Computed values

trigonal NaLiMoBr6 (No. 163)
functional: r2SCAN+U+rVV10
ΔH_f: -1.13 eV/atom

rhombohedral In4GaP2Sb3 (No. 160), ε_biax = +0.8% in the (0001) plane
functional: GGA-PBEsol
remark: without LO-TO splitting
highest optical phonon frequency at Γ: 304 cm^-1

cubic Sr4Sb3 (No. 220)
functional: r2SCAN+rVV10
distance between the nearest strontium and antimony atoms: 3.33 Å

cubic Gd2CdSe4 (No. 227)
functional: r2SCAN+rVV10
net magnetic moment μ: 0.00 μB per atom

tetragonal Ag12CuIn3 (No. 123), -1.2% [110] uniaxial strain
functional: GGA-PBEsol
remark: doubtful
strain energy E_s: 0.872 meV/atom

tetragonal Ba2Au4SnSb3 (No. 115)
functional: r2SCAN+rVV10
D(E_F) with spin-orbit interaction: 0.29 per eV per atom

cubic BaMg2 (No. 227)
functional: r²SCAN
mean atomic volume: 34.3 Å³/atom
measured: BaMg2 (P63/mmc): volume 34.16 Å³/atom (diffraction)

tetragonal BaPdInSi2 (No. 107)
functional: r²SCAN
imaginary part of the interband dielectric function at 3 eV: 11
imaginary part of the interband dielectric function at 5 eV: 6.5

tetragonal antimony chloride oxide (No. 129)
functional: BLYP+D3
mean atomic volume: 19.4 Å³/atom
measured: SbOCl (P21/c): volume 22.66 Å³/atom (diffraction)

YWN3 (R3c)
functional: r2SCAN+SOC
Seebeck coefficient S_a of the undoped material at 900 K: -376 μV/K
intrinsic S_cc(900 K): -437 μV/K

rhombohedral CsTl2SbBr6 (No. 146)
functional: r2SCAN+rVV10
electron DOS effective mass: 5.7 m₀
electron effective density of states (Nc) at room temperature: 3.4e+20 cm^-3
energy distance from the lowest conduction band to the next: 0.10 eV
hole mass: 3.2 m₀
valence band DOS mass: 3.5 m₀
N_V (300 K): 1.6e+20 cm^-3

monoclinic Ba2LaAg5S6 (No. 12), (31-1)-oriented surface, S-terminated, with Ag beneath
functional: r²SCAN
out-of-plane displacement of outer sulfur atoms (positive away from the slab centre): -0.08 Å

wurtz-stannite Ag2CdSiS4
functional: r²SCAN
λ (r2SCAN, 0.1 holes/atom): 0.49
Allen–Dynes log-average phonon frequency (0.1 holes/atom, r2SCAN): 6.9 meV
r2SCAN-based critical temperature for superconductivity in anisotropic theory under p-type doping of 0.1 holes per atom: 0.8 K
superconducting critical temperature T_c at a hole concentration of 0.1 per atom in r2SCAN: 0.7 K

cubic Zn7P (No. 225), lattice fixed to that of Cu7P
functional: HSE12
D(E) averaged from about 0.2 eV below to about 0.2 eV above E_F: 0.220 states/eV per atom

orthorhombic Cu4Te5S (No. 59), (021)-oriented surface
functional: r²SCAN
vacuum work function: 4.89 eV

rhombohedral GdAu3O6 (No. 148), (21-31)-oriented surface
functional: r²SCAN
remark: may be polar
surface energy: 1.20 J/m^2